First-principles data

When Am₂SiO₄(CO₃) [P1̄, #2] is calculated with r²SCAN, the calculated band gap is 0.47 eV.

When Nb₂Rh₉Cu [P4/mmm, #123] is calculated with r²SCAN, the mean atoms-in-molecules (AIM) basin volume for Nb is 11.7 Å³, the mean atoms-in-molecules (AIM) basin volume for Rh is 15.0 Å³ and the mean atoms-in-molecules (AIM) basin volume for Cu is 10.8 Å³.

When CaY2ZrN4 [P2/m] is calculated with r²SCAN (remark: has imaginary modes), the wavenumber of the most imaginary phonon mode is -188 cm^-1.

We ran r²SCAN on Sc₃ZnC(011) surface [Imma, #74] and found that its surface formation energy is 1.52 J/m^2.

As measured, LiN3 (C2/m) has a formation enthalpy of 10.8 kJ/mol (298 K). When LiN3 [I4/mcm] is calculated with r²SCAN, the ΔHf is -0.06 eV atom⁻¹.

When BaAu₂(SO₄)₄ [C2/m, #12] is calculated with r²SCAN, the C44 is 22.3 GPa, the C55 is 15.9 GPa, the C66 is 9.8 GPa, the C15 is 9.1 GPa, the C25 is 11.8 GPa and the C35 is 13.2 GPa.

In the lab, unstrained MoIr (Pmma) shows a volume of 14.64 Å³/atom (diffraction). We ran vdW-DF2 on AuCd-type MoIr (+1% biaxial strain in the (001) plane) and found that its V/N is 16.3 Å³ per atom.

When TiSnPtTe6 [P3m1] is calculated with rVV10, the V/N is 29.5 Å³ per atom.

We ran r2SCAN+rVV10 on TaS₃ [P2₁/m, #11] and found that its C11 is 204 GPa, its C12 is 28.5 GPa, its C13 is 17.1 GPa, its C22 is 225 GPa, its C23 is 23.3 GPa and its C33 is 71.4 GPa.

We ran HSE on Bi2WO4(TeO3)2 [C2/c] and found that its calculated minimum direct energy gap is 4.03 eV, its calculated Eg (with SOC) is 3.60 eV and its calculated lowest direct energy gap with spin–orbit effects is 3.73 eV.

When V₂Se₃ [P1̄, #2] is calculated with r²SCAN, the C45 is 1.8 GPa, the C46 is 3.5 GPa and the C56 is -1.3 GPa.

When α-NbPt₃ (+1% biaxial strain in the (001) plane) is calculated with GGA-PBEsol, the electronic density of states near the Fermi level (within about 0.2 eV) is 0.601 states/eV per atom, the strain energy per atom is 4.342 meV atom⁻¹ and the avg. in-plane stress (+ = tension) is 4.556 GPa.